First-principles data

formula	space group	functional	estimated Stokes shift of Ce³⁺ [eV]	estimated width of each of Ce³⁺'s two emission bands at 300 K [meV]
Rb2GdLuO4	P2/m	an estimate of Ce³⁺'s light (r²SCAN+U ΔSCF and a learned potential's force constants)	0.29	233
Cs3Rb3Sr4Nb2O12	C2/m	an estimate of Ce³⁺'s light (r²SCAN+U ΔSCF and a learned potential's force constants)	0.50	298